Boron (B) has an ionization potential of 8.30 eV. The ionization potential of the carbon (C) atom is 11.26 eV. The ionization potential of nitrogen (N) is 14.53 eV. What is the ionization potential of oxygen (O)? It is 13.62 eV. What is the ionization potential of fluorine (F)? It is 17.42 eV. Neon (Ne)'s ionization potential is 21.56 eV. Tables give the ionization potential of sodium (Na) as 5.14 eV. The measured ionization potential of magnesium (Mg) is 7.65 eV. The measured ionization potential of aluminum (Al) is 5.99 eV. The ionization potential of silicon (Si) is 8.15 eV.